{"formula": "Mn2TaSn", "sg": "Fm-3m", "xc": "r²SCAN", "largest atomic moment [μB]": 3.35, "magnetisation [T]": 0.96, "size of the spin polarisation at Fermi level [%]": 24, "lead of parallel spins over the best other order [meV per magnetic atom]": 115}
{"formula": "F6Ge3Te", "sg": "P1", "xc": "r2SCAN+D4", "energy above competing phases [meV/atom]": 111}
{"formula": "OsSbTa", "sg": "F-43m", "xc": "PBE", "density [g/cm³]": 13.55, "cohesive energy [eV/atom]": 6.63}
{"formula": "CuScSi", "sg": "P4/nmm", "xc": "r²SCAN", "volume [Å³ per atom]": 15.9}
{"formula": "F5FeK", "sg": "P4/mmm", "xc": "r2SCAN+U", "formation energy [eV per atom]": -2.50}
{"formula": "B3C4Gd4", "sg": "P2/m", "xc": "r²SCAN", "density [g/cm³]": 7.42, "cohesive energy [eV/atom]": 6.44, "states at Fermi level [per eV per atom]": 0.18}
{"formula": "dolomite-type SrB2SnO6", "sg": "R-3", "experiment": "volume = 11.82 Å³/atom (diffraction)", "xc": "PBEsol", "volume [Å³ per atom]": 11.9}
{"formula": "CrF3", "sg": "P6_322", "experiment": "CrF3 (R-3c): density = 3.8 g/cm³ (288 to 298 K)", "xc": "r2SCAN+U", "density [g/cm³]": 4.11, "energy above competing phases [meV/atom]": 21}